Simulation summary

compound  symmetry  system  functional  volume [Å³ per atom]  observed
Zr2GeO6  P-1  -  DFT (PBE)  11.5  -
ZrGa2  Cmmm  -  DFT (r2SCAN)  17.7  volume = 17.69 Å³/atom (diffraction)
LiBa2LuSi2  Pccm  -  r2SCAN+rVV10  29.4  -
SiGe  P-3m1  +1% biaxial strain in the (0001) plane  PET-OMat-S (machine-learned potential)  22.3  -
Mn4BeB4  Immm  -  DFT (r2SCAN)  8.5  -
Na3VO3Se  R3c  -  DFT (r2SCAN)  16.6  -
NiBi2Se  R-3m  -  DFT (r2SCAN)  24.9  -
Ba2InNbO6  Fm-3m  -  DFT (r2SCAN)  14.3  -